With PBE+D3(BJ), we obtain for SbVSe4 in P63/mmc ((0001) in-plane biaxial strain of -1.2%) a theoretical Eg of 0.0 eV.

With r²SCAN+rVV10, we obtain for Ga7Sb5Se2I2 in Imm2 a theoretical Eg of 0.5 eV.

Calculations on HoO(OH) in Pmn21 with HSE06 (remark: 4f levels left out) yield a theoretical Eg of 6.6 eV.

With r2SCAN, we obtain for delta-WN in P-6m2 ((0001) in-plane biaxial strain of +1%) a theoretical Eg of 0.0 eV.

Calculations on AlSi2P5 in P21 with HSE06 yield a theoretical Eg of 0.2 eV.

With HSE06, we obtain for Li3Al3Sb2As2 in F-43m a theoretical Eg of 0.6 eV.

With HSE06, we obtain for BaPb2Cl6 in P-62m a theoretical Eg of 4.2 eV.

Calculations on Ba2LuInSe5 in Cmc21 with r²SCAN+rVV10 yield a theoretical Eg of 1.6 eV.

Calculations on double perovskite Cs2NaScCl6 with HSE06 yield a theoretical Eg of 5.5 eV.

Calculations on barium zirconium tin oxide (Ba2ZrSnO6) in Fm-3m with PBEsol yield a theoretical Eg of 4.1 eV. In experiments on BaZr0.5Sn0.5O3 (alloy, Pm-3m), the band gap is 4.2 eV (UV-vis diffuse reflectance at room temperature).

With B3LYP, we obtain for magnesium oxide (MgO) (4.5 GPa) a theoretical Eg of 7.2 eV. As measured, MgO (rocksalt, Fm-3m) at ambient pressure has a band gap of 7.5 eV (approximate value).

With HSE06, we obtain for Y2Po3O9 in C2 a theoretical Eg of 3.1 eV.

Calculations on Sr4FeOS4 in R-3m with r2SCAN yield a theoretical Eg of 0.3 eV.

Calculations on sodium holmium nickel boride (NaHo3Ni4B16) in I-4m2 with PBEsol (remark: 4f levels left out) yield a theoretical Eg of 0.0 eV.

Calculations on CsClF2 in I4/mcm with r2SCAN yield a theoretical Eg of 4.0 eV.

Calculations on GeSi5N8 in I-4 (at 4 GPa) with GFN1-xTB (tight binding) yield a theoretical Eg of 4.0 eV.